## PdCu4Sb (F-43m)
r2SCAN meta-GGA results
energy above the hull (EAH): 132 meV/atom
cohesive energy of the solid: 3.71 eV atom⁻¹
DOS at the Fermi level: 0.37 per eV per atom
bare Sommerfeld coefficient: 5.22 mJ/(mol K²)
ρ: 9.68 g/cm3
E_form (SOC): -0.007 eV atom⁻¹

## N7 P4 Rb1 (#62)
r2SCAN meta-GGA results
S_vib(50 K): 10 J/(mol K)
S_vib(100 K): 36 J/(mol K)
S_vib(200 K): 96 J/(mol K)
S_vib(298 K): 155 J/(mol K)
S_vib(600 K): 302 J/(mol K)
S_vib(1000 K): 437 J/(mol K)

## Ga2 I6 Zr1 (#148)
r2SCAN+rVV10 results
constant-volume heat capacity (Cv, 50 K): 143.1 J/(mol K)
constant-volume heat capacity (Cv, 100 K): 195.3 J/(mol K)
constant-volume heat capacity (Cv, 200 K): 216.0 J/(mol K)
constant-volume heat capacity (Cv, 298 K): 220.5 J/(mol K)
constant-volume heat capacity (Cv, 600 K): 223.2 J/(mol K)
constant-volume heat capacity (Cv, 1000 K): 224.1 J/(mol K)

## Ag1 Ba1 P1 (#187)
r2SCAN meta-GGA results
lowest optical phonon frequency at Γ (imaginary shown as negative): 94.96 cm^-1
α_V/3 (300 K): 15.12 ppm/K
in-plane (⊥ c) coefficient of linear thermal expansion at 300 K: 13.43 ppm/K
α_c at 300 K: 18.49 ppm/K
thermodynamic Grüneisen parameter γ_th at 300 K: 1.648
isobaric heat capacity C_p at T = 300 K: 73.44 J/(mol K)

## Ni5 Pt2 (#15)
r2SCAN meta-GGA results
energy above the hull (EAH): 54 meV/atom
cohesive energy of the solid: 4.99 eV atom⁻¹
DOS at the Fermi level: 1.03 per eV per atom
bare Sommerfeld coefficient: 16.94 mJ/(mol K²)
ρ: 13.37 g/cm3
E_form (SOC): -0.038 eV atom⁻¹

## Fe3 Mn1 Se4 (#111)
PBEsol+DMFT results
γ: 98.88 mJ/(mol K²)

## zirconium nickel stannide (ZrNiSn) (#186)
r2SCAN meta-GGA results
energy above the hull (EAH): 111 meV/atom
cohesive energy of the solid: 5.18 eV atom⁻¹
DOS at the Fermi level: 0.17 per eV per atom
bare Sommerfeld coefficient: 1.20 mJ/(mol K²)
ρ: 8.05 g/cm3
E_form (SOC): -0.643 eV atom⁻¹
lab value: ZrNiSn (MgAgAs type, F-43m): density = 7.81 g/cm³ (X-ray density, X-ray powder diffraction)

## PrCo2Ge2 (I4/mmm)
r2SCAN meta-GGA results
energy above the hull (EAH): 0.0 meV/atom
DOS at the Fermi level: 0.56 per eV per atom
bare Sommerfeld coefficient: 6.55 mJ/(mol K²)
ρ: 7.94 g/cm3
net magnetic moment excluding 4f moments: 0.00 μB per formula unit

## Ca1 Mn2 O6 Pu1 (#8)
r2SCAN+U results
energy above the hull (EAH): 97 meV/atom
DOS at the Fermi level: 0.42 per eV per atom
bare Sommerfeld coefficient: 9.9 mJ/(mol K²)
ρ: 7.25 g/cm3
D(E_F) with spin-orbit interaction: 0.45 per eV per atom

## Cu1 Rh2 Te1 (#139)
r2SCAN meta-GGA results
energy above the hull (EAH): 125 meV/atom
cohesive energy of the solid: 4.33 eV atom⁻¹
DOS at the Fermi level: 0.40 per eV per atom
bare Sommerfeld coefficient: 3.80 mJ/(mol K²)
ρ: 11.01 g/cm3
E_form (SOC): -0.062 eV atom⁻¹

## RuPtSb6 (C2/m)
r2SCAN+rVV10 results
energy above the hull (EAH): 0.0 meV/atom
cohesive energy of the solid: 4.04 eV atom⁻¹
DOS at the Fermi level: 0.003 per eV per atom
bare Sommerfeld coefficient: 0.056 mJ/(mol K²)
ρ: 8.41 g/cm3
E_form (SOC): -0.335 eV atom⁻¹

## LaPtGe (I41md)
r2SCAN meta-GGA results
energy above the hull (EAH): 0.0 meV/atom
cohesive energy of the solid: 5.70 eV atom⁻¹
DOS at the Fermi level: 0.57 per eV per atom
bare Sommerfeld coefficient: 3.99 mJ/(mol K²)
ρ: 9.76 g/cm3
E_form (SOC): -1.195 eV atom⁻¹
lab value: Sommerfeld coefficient = 7.11 mJ/(mol K²) (from 3.2 to 7.7 K, by heat capacity, on a polycrystal)

## α-CoV2O6 (C2/m)
r2SCAN+U results
S_vib(50 K): 8.1 J/(mol K)
S_vib(100 K): 36.9 J/(mol K)
S_vib(200 K): 104.4 J/(mol K)
S_vib(298 K): 162.9 J/(mol K)
S_vib(600 K): 292.5 J/(mol K)
S_vib(1000 K): 400.5 J/(mol K)

## Au4 Ga1 Y1 (#10)
r2SCAN meta-GGA results
energy above the hull (EAH): 105 meV/atom
cohesive energy of the solid: 3.92 eV atom⁻¹
DOS at the Fermi level: 0.35 per eV per atom
bare Sommerfeld coefficient: 4.92 mJ/(mol K²)
ρ: 13.42 g/cm3
E_form (SOC): -0.478 eV atom⁻¹

## P2 S1 Sn1 Ti4 (#187)
r2SCAN meta-GGA results
energy above the hull (EAH): 54 meV/atom
cohesive energy of the solid: 5.12 eV atom⁻¹
DOS at the Fermi level: 0.65 per eV per atom
bare Sommerfeld coefficient: 12.32 mJ/(mol K²)
ρ: 5.01 g/cm3
E_form (SOC): -1.155 eV atom⁻¹

## Nb1 S2 Se6 Sn3 (#156)
PBEsol+DMFT results
γ: 10.19 mJ/(mol K²)

## Cr1 Hf2 Zn1 (#123)
PBEsol+DMFT results
γ: 11.184 mJ/(mol K²)

## Ag4 La2 Zn5 (#69)
r2SCAN meta-GGA results
energy above the hull (EAH): 37 meV/atom
cohesive energy of the solid: 2.69 eV atom⁻¹
DOS at the Fermi level: 0.45 per eV per atom
bare Sommerfeld coefficient: 11.7 mJ/(mol K²)
ρ: 7.72 g/cm3

## lanthanum orthoantimonate (LaSbO4) (#88)
r2SCAN meta-GGA results
lowest optical phonon frequency at Γ (imaginary shown as negative): 82.31 cm^-1
α_V/3 (300 K): 4.081 ppm/K
thermodynamic Grüneisen parameter γ_th at 300 K: 0.654
isobaric heat capacity C_p at T = 300 K: 117.30 J/(mol K)
298.15 K entropy: 133.62 J/(mol K)

## CaTi2O4-type magnesium chromite (MgCr2O4)
r2SCAN+U results
S_vib(50 K): 2.8 J/(mol K)
S_vib(100 K): 15.4 J/(mol K)
S_vib(200 K): 58.1 J/(mol K)
S_vib(298 K): 102.2 J/(mol K)
S_vib(600 K): 204.4 J/(mol K)
S_vib(1000 K): 288.4 J/(mol K)
lab value: MgCr2O4 (Fd-3m): standard entropy = 118 J/(mol K) (polycrystal, 298.15 K, low-temperature calorimetry)

## Hf1 P1 S1 (#71)
r2SCAN meta-GGA results
energy above the hull (EAH): 0.0 meV/atom
cohesive energy of the solid: 5.66 eV atom⁻¹
DOS at the Fermi level: 0.15 per eV per atom
bare Sommerfeld coefficient: 1.02 mJ/(mol K²)
ρ: 7.57 g/cm3
E_form (SOC): -1.423 eV atom⁻¹

## As3 Ga1 La2 Pd4 (#115)
r2SCAN meta-GGA results
energy above the hull (EAH): 59 meV/atom
cohesive energy of the solid: 4.58 eV atom⁻¹
DOS at the Fermi level: 0.42 per eV per atom
bare Sommerfeld coefficient: 9.8 mJ/(mol K²)
ρ: 8.49 g/cm3

## Li3MnNp3Se8 (R-3m)
r2SCAN meta-GGA results
energy above the hull (EAH): 37 meV/atom
cohesive energy of the solid: 4.27 eV atom⁻¹
DOS at the Fermi level: 0.42 per eV per atom
bare Sommerfeld coefficient: 15.0 mJ/(mol K²)
ρ: 6.37 g/cm3
E_form (SOC): -1.496 eV atom⁻¹

## carbon dioxide (CO2) (#96)
DFT (PBEsol) results
lowest optical phonon frequency at Γ (imaginary shown as negative): 159.3 cm^-1
α_V/3 (300 K): 5.809 ppm/K
thermodynamic Grüneisen parameter γ_th at 300 K: 0.887
isobaric heat capacity C_p at T = 300 K: 35.16 J/(mol K)
298.15 K entropy: 23.649 J/(mol K)